We ran rev-vdW-DF2 on Sc2TlAsSe2 in P-3m1, no. 164 and found that its mass per unit volume is 6.12 g/cm^3 and its energy above the convex hull of competing phases is 7 meV per atom.
We ran r2SCAN on Ga<sub>2</sub>AgTe<sub>3</sub>I in Cm, monoclinic and found that its mass per unit volume is 5.36 g/cm^3, its energy above the convex hull of competing phases is 21 meV per atom and its E<sub>coh</sub> is 2.77 eV/atom.
When MnSbO4 in I41md is calculated with r2SCAN, the mass per unit volume is 6.05 g/cm^3, the energy above the convex hull of competing phases is 8 meV per atom, the E<sub>coh</sub> is 4.64 eV/atom and the Fermi-level density of states is 0.12 per eV per atom.
When Sn<sub>2</sub>Ge<sub>5</sub>Si in P3m1, trigonal (+2.25% uniaxial strain along [0001], other dimensions held) is calculated with PBEsol, the calculated electronic band gap is 0.0 eV.
We ran r2SCAN on Ba4Ti3GeO12 in R3m and found that its mass per unit volume is 6.28 g/cm^3, its energy above the convex hull of competing phases is 39 meV per atom and its E<sub>coh</sub> is 6.15 eV/atom.
We ran r2SCAN+U on Mo<sub>2</sub>O<sub>5</sub> in C2/c, monoclinic and found that its magnetization M is 0.3 μB per atom.
We ran r2SCAN+rVV10 on ZnNaP in P6<sub>3</sub>/mmc, hexagonal and found that its magnetization M is 0.0 μB per atom.
When TlI<sub>7</sub> in P4/mbm, tetragonal is calculated with HSE06, the calculated minimum vertical gap between the valence and conduction bands is 1.53 eV.
We ran r2SCAN on La3ThO4F5 in P-43m and found that its mass per unit volume is 7.07 g/cm^3, its energy above the convex hull of competing phases is 109 meV per atom and its E<sub>coh</sub> is 6.74 eV/atom.
When BiCoAsO6 in P1 is calculated with r2SCAN+U, the formation energy per atom is -1.2 eV/atom.
We ran the Wannier-Mott model (on r2SCAN's masses and permittivity) on Al<sub>3</sub>PS<sub>3</sub> in Pmm2, orthorhombic and found that its Wannier exciton Bohr radius a<sub>X</sub> is 9.6 angstrom and its excitonic binding energy E<sub>B</sub> from the Mott–Wannier model is 0.144 eV.
We ran r2SCAN on AlLiS<sub>2</sub> in P2/m, monoclinic and found that its mass per unit volume is 2.14 g/cm^3.
When UCrSr<sub>2</sub>O<sub>6</sub> in P2<sub>1</sub>/c, monoclinic is calculated with r2SCAN, the highest magnetic moment on any atom is 2.40 μ_B, the volume magnetization μ<sub>0M</sub> is 0.00 T and the energetic preference for ferromagnetism over the lowest-lying alternative ordering is -2 meV per magnetic atom.
We ran r2SCAN on Ni<sub>3</sub>Si<sub>7</sub> in Im-3m, cubic and found that its mass per unit volume is 4.75 g/cm^3, its energy above the convex hull of competing phases is 296 meV per atom, its E<sub>coh</sub> is 4.68 eV/atom and its Fermi-level density of states is 0.49 per eV per atom.
We ran r2SCAN+rVV10 on CsKAgSb in Pbcm and found that its magnetization M is 0.0 μB per atom.
We ran PBE on InCa<sub>2</sub>N in Cmcm, orthorhombic and found that its V/N is 22 Å^3/atom. As measured, InCa2N (Cmcm) has a volume of 22.16 Å³/atom (diffraction).
When KTaO3 in Pm-3m is calculated with PBEsol, the V/N is 13 Å^3/atom. Experiment gives KTaO3 (Pm-3m) a volume of 12.69 Å³/atom (298 K, diffraction).
We ran WC on SrPd in Cmcm and found that its mean density of states in a window of roughly ±0.2 eV centred on E<sub>F</sub> is 0.268 states/eV per atom and its average Fermi velocity is 3.445 10⁵ m/s.
When CuLi<sub>2</sub>Ge in F-43m, cubic (on the lattice of Li2AuGe) is calculated with PBEsol, the mean nearest-neighbour (NN) spacing is 2.661 angstrom and the average of the 8 shortest interatomic distances from the Cu site is 2.661 angstrom.
We ran r2SCAN on IrRuCsAs<sub>2</sub> in Cccm, orthorhombic and found that its magnetization M is 0.0 μB per atom.
When CsCl-type CoTi is calculated with r2SCAN, the bulk modulus is 160 GPa. As measured, it has a bulk modulus of 154 GPa.
When NaKS<sub>2</sub>O<sub>7</sub> in P1, triclinic is calculated with r2SCAN, the mass per unit volume is 2.40 g/cm^3, the energy above the convex hull of competing phases is 32 meV per atom and the E<sub>coh</sub> is 4.25 eV/atom.
When ThMn12-type Fe<sub>11</sub>TiSm in Imm2, orthorhombic is calculated with PBE, the V/N is 13 Å^3/atom.
When NbTa<sub>3</sub>C<sub>4</sub> in P4/mmm, tetragonal is calculated with r2SCAN (remark: without LO-TO splitting), the highest-frequency Γ mode without LO–TO splitting is 649 1/cm.
We ran PBE on the C_B(0,0) C_B(0,2) C_B(1,2) C_N(-1,-1) C_N(0,-1) C_N(0,1) defect in hBN and found that its total HR factor (S) is 2.41, its change in permanent dipole moment Δμ is 21.9 D and its ΔE (ground state → triplet) is 1.18 eV.
When SnAuMg in P6<sub>3</sub>mc, hexagonal is calculated with SevenNet-0 (machine-learned potential), the V/N is 23 Å^3/atom. Experimentally, SnAuMg (F-43m) has a volume of 21.95 Å³/atom (diffraction).
We ran r2SCAN on CuPd<sub>2</sub>Sb in P3m1, trigonal and found that its lowest optical phonon frequency at Γ (imaginary shown as negative) is 66.27 1/cm.
When ThMnF<sub>6</sub> in Pmn2<sub>1</sub>, orthorhombic is calculated with r2SCAN+U, the magnetization M is 0.0 μB per atom.
We ran HSE06 on AlCuSi<sub>2</sub>As<sub>4</sub> in Pc, monoclinic and found that its formation energy per atom is -0.2 eV/atom.
When RhRaO<sub>3</sub> in P6<sub>3</sub>/mmc, hexagonal (double counting: following, kelvin: 600) is calculated with PBEsol+DMFT at 600 K, paramagnetic, the paramagnetic DMFT band gap is 0.0 eV, the DMFT quasiparticle mass enhancement m*/m<sub>b</sub> is 1.2, the linear specific-heat coefficient γ (DMFT, per f.u.) is 13.0 mJ/(mol K²), the largest long-lived local moment along one axis in paramagnetic DMFT is 0.2 μ_B and the maximum instantaneous local moment along a single axis (DMFT) is 1.36 μ_B.
When AlCoLiF<sub>6</sub> in P312, trigonal is calculated with PBEsol+U+V (U and V by linear response), the highest PBEsol+U+V on-site magnetic moment is 2.66 μ_B.
When Co2P in Fm-3m is calculated with r2SCAN, the ρ(300 K) is 5 μΩ cm.